DFT results

Task: estimate the hybrid DFT (HSE06) result for SrMnF6 (space group R-3).
Answer: computed VBM–CBM gap 5.58 eV

Q: What does DFT (LDA) give for Hf3B2N (space group P-3m1)?
A: The computed VBM–CBM gap is 0.00 eV.

Q: What does hybrid DFT (HSE06) give for GaAl4Sb5 (space group Imm2)?
A: The computed VBM–CBM gap is 1.57 eV.
In experiments on Al0.8Ga0.2Sb (alloy, F-43m), the band gap is 1.49 eV (300 K, cast ingot, p-type 8.6e17 to 2.8e18 cm-3, optical).

Task: estimate the hybrid DFT (HSE06) result for NiVO9P2 (space group Pnma).
Answer: computed VBM–CBM gap 1.34 eV

Q: What does r²SCAN+SOC give for the WTaC2 (11-20) surface (space group P-6m2) (4.4 Å film)?
A: The computed VBM–CBM gap is 0.00 eV.

Q: What does DFT (r2SCAN) give for SnNi6Hf (space group P4/mmm)?
A: The computed VBM–CBM gap is 0.00 eV.

Q: What does hybrid DFT (HSE06) give for Hf3N4 (space group C2/m)?
A: The computed VBM–CBM gap is 1.91 eV.
Experimentally, Hf3N4 (cubic Th3P4 type, I-43d) has a band gap of 1.8 eV (nearly direct; spectroscopy combined with theory, soft X-ray spectroscopy).

Task: estimate the hybrid DFT (HSE06) result for BaBeAsH (space group P4/nmm).
Answer: computed VBM–CBM gap 1.52 eV

Task: estimate the hybrid DFT (HSE06) result for Li16CuTi5Nb2Si8O41 (space group P1).
Answer: computed VBM–CBM gap 2.50 eV

Task: estimate the hybrid DFT (HSE06) result for BiCuO2 (space group P6_3/mmc).
Answer: computed VBM–CBM gap 1.54 eV

Task: estimate the hybrid DFT (HSE06) result for NbLi8O6 (space group P-1).
Answer: computed VBM–CBM gap 1.95 eV

Task: estimate the DFT (LDA) result for post-perovskite MgGeO3 (-1% biaxial strain in the (100) plane).
Answer: computed VBM–CBM gap 2.95 eV
Measurements on unstrained MgGeO3 (Pbca) find an optical gap of 5.68 eV (polycrystal, 295 K, diffuse reflectance).